First-principles data

Q: What does r²SCAN+rVV10 give for ordered ZrI1.5Br0.5 [P2_1/m]?
A: The E_f is -1.14 eV/atom.

Q: What does r²SCAN+U give for AgFeOF2 [P6_3/mmc]?
A: The maximum on-site magnetic moment is 3.85 Bohr magnetons, the saturation magnetization is 0.00 T and the energy change from FM to the most stable non-FM ordering is -189 meV per magnetic atom.

Q: What does HSE06 give for CuBeScTe3 [R3m]?
A: The computed E_gap is 0.92 eV.

Task: estimate the a Pourbaix diagram (r²SCAN, with tabulated energies of ions and oxides) result for MgNiB [Pnma] (pH: 7).
Answer: energy above the Pourbaix hull at pH = 7 and E = 1.23 V 5.08 eV/atom, proportion of atoms other than O and H forming aqueous or gaseous species at 1.23 V and pH 7 100 % and PBR based on oxygen-containing solid products (pH 7, 1.23 V) 0.0

Q: What does LDA give for a two-dimensional (2D) nanosheet of tungsten disulfide (biaxially strained in plane by +1.2%)?
A: The strain-induced change in total energy is 4.609 meV per atom and the mean in-plane stress (σxx + σyy)/2 (negative in compression) is 2.207 N/m.

Task: estimate the HSEsol result for Cs2Pd3Se5 [R-3m].
Answer: E_f -0.81 eV/atom

Q: What does LAK give for SrMgSi [Pnma]?
A: The crystallographic density Dx is 3.06 g/cm3.

Q: What does r²SCAN give for SrZn2As2 [P6_3/mmc]?
A: The crystallographic density Dx is 4.64 g/cm3 and the cohesive energy (E_coh) is 2.73 eV/atom.

Q: What does r²SCAN give for Li2AgF6 [P4_2/mnm]?
A: The maximum on-site magnetic moment is 0.39 Bohr magnetons, the saturation magnetization is 0.00 T and the energy change from FM to the most stable non-FM ordering is -26 meV per magnetic atom.

Q: What does r²SCAN+rVV10 give for KHf3Bi5 [P6_3/mcm]?
A: The crystallographic density Dx is 11.46 g/cm3, the cohesive energy (E_coh) is 3.76 eV/atom and the total density of states (TDOS) at EF is 0.37 per eV per atom.

Q: What does r²SCAN give for ScCoH6 [C2/c]?
A: The net spin moment is 0.00 μB/atom.

Task: estimate the r²SCAN+rVV10 result for KAg2SbS4 [I-42m].
Answer: mean atomic volume 24.6 A^3/atom
Measurements on it find a volume of 25.01 Å³/atom (diffraction).